{"formula": "Zr₃Bi₂Sb", "sg": "Cmcm", "case": "-4.5% [010] uniaxial strain", "xc": "r2SCAN", "calculated band gap [eV]": 0.00}
{"formula": "FeTh2S5", "sg": "C2/c", "xc": "HSE06", "calculated band gap [eV]": 2.53}
{"formula": "PtSnSe₃", "sg": "C2/m", "case": "strained +1.8% in shear between [100] and [010]", "xc": "vdW-DF-C09", "calculated band gap [eV]": 0.70}
{"formula": "Mn₂Zr₂CSn₂", "sg": "I4/mmm", "xc": "HSE06", "calculated band gap [eV]": 0.00}
{"formula": "BaCu₂SiSeS₃", "sg": "P1", "xc": "HSE06", "calculated band gap [eV]": 2.77}
{"formula": "Rb₂MnP₄O₁₂", "sg": "P2₁/c", "xc": "HSE06", "calculated band gap [eV]": 5.56}
{"formula": "RbPSe₆", "sg": "Pca2₁", "case": "using the r2SCAN-rVV10 relaxed structure", "xc": "B3LYP", "remark": "it relaxed far from the starting structure", "calculated band gap [eV]": 3.03}
{"formula": "LaRhGe₃", "sg": "I4mm", "case": "using the LaCoGe₃ cell parameters", "xc": "optB88-vdW", "calculated band gap [eV]": 0.00, "lab value": "unstrained LaRhGe3 (I4mm): band gap = 0 eV (a metal, no gap)"}
{"formula": "BiGaTeO₆", "sg": "P312", "xc": "DD-r2SCANH with spin-orbit coupling", "calculated band gap [eV]": 3.73, "lab value": "band gap = 3.49 eV (298 K, UV-vis diffuse reflectance)"}
{"formula": "LiLa₄NiO₈", "sg": "Cmmm", "xc": "HSE06", "calculated band gap [eV]": 3.64}
{"formula": "EuBr2F", "sg": "P63/mmc", "xc": "HSE06", "calculated band gap [eV]": 0.97}
{"formula": "Ca₂Ir₃GaGe₄", "sg": "P4̄m2", "xc": "HSE06", "calculated band gap [eV]": 0.00}
{"formula": "BaMoO₃", "sg": "Cm", "xc": "HSE06", "calculated band gap [eV]": 0.95}
{"formula": "AlWN₃", "sg": "Pmc2₁", "xc": "RS-DDH", "calculated band gap [eV]": 2.11}
{"formula": "tetradymite-type Sb₂Te₂Se", "xc": "HSE06", "calculated band gap [eV]": 0.67, "lab value": "band gap = 0.34 eV (296 K, optical transmission)"}
{"formula": "Ca4Ir", "sg": "I41/amd", "case": "(001) surface, 8.1 Å film", "xc": "HSE06", "calculated band gap [eV]": 0.00}
{"formula": "C₇H₆MnN₄O₂", "sg": "P2₁/c", "xc": "HSE06", "calculated band gap [eV]": 3.54}
{"formula": "CaC2-type BaO₂", "xc": "HSE06", "calculated band gap [eV]": 3.80}
{"formula": "PHSeS", "sg": "P1", "xc": "HSE06", "calculated band gap [eV]": 0.13}
{"formula": "α-PtO2", "sg": "P-3m1", "xc": "HSE06", "calculated band gap [eV]": 2.97, "lab value": "PtO2 (P-3m1): band gap = 1.3 eV (film, optical)"}
{"formula": "Ti₈O₁₃", "sg": "R3̄", "xc": "TASK", "calculated band gap [eV]": 0.22}
{"formula": "Bi₂O₂S", "sg": "Pnnm", "xc": "HSE06", "calculated band gap [eV]": 1.58}
{"formula": "TiHf₂VO₈", "sg": "C222", "xc": "HSE06", "remark": "doubtful", "calculated band gap [eV]": 1.79}
{"formula": "NbCoCuAl", "sg": "F4̄3m", "xc": "r2SCAN", "calculated band gap [eV]": 0.00}
{"formula": "AlMoSiN", "sg": "P6₃mc", "xc": "HSE06", "calculated band gap [eV]": 0.00}
{"formula": "Cu₂HgGeTe₂SSe", "sg": "Cm", "case": "+1.2% [001] uniaxial strain", "xc": "r2SCAN", "calculated band gap [eV]": 0.00}
{"formula": "Sr₂ZrPt₃Sb₄", "sg": "P4̄m2", "xc": "HSE06", "calculated band gap [eV]": 0.00}
{"formula": "Cr(NH₃)₄ICl₂", "sg": "C2/m", "xc": "r2SCAN+U+rVV10", "calculated band gap [eV]": 3.20}
{"formula": "K3LuV2O8", "sg": "P-3m1", "xc": "DD-r2SCANH", "calculated band gap [eV]": 6.61}
{"formula": "CdMnS₂", "sg": "Cm", "xc": "vdW-DF-cx+U", "calculated band gap [eV]": 1.64, "lab value": "Mn0.5Cd0.5S (alloy): optical gap = 2.24 eV (powder, direct-gap plot, (αhν)^2, diffuse reflectance Tauc plot)"}
{"formula": "AgSi₂As₃", "sg": "Cmc2₁", "xc": "HSEsol", "calculated band gap [eV]": 1.31}
{"formula": "IrGa₄Al", "sg": "I4/mcm", "case": "(001) in-plane biaxial strain of -2.4%", "xc": "HSE06", "calculated band gap [eV]": 0.00}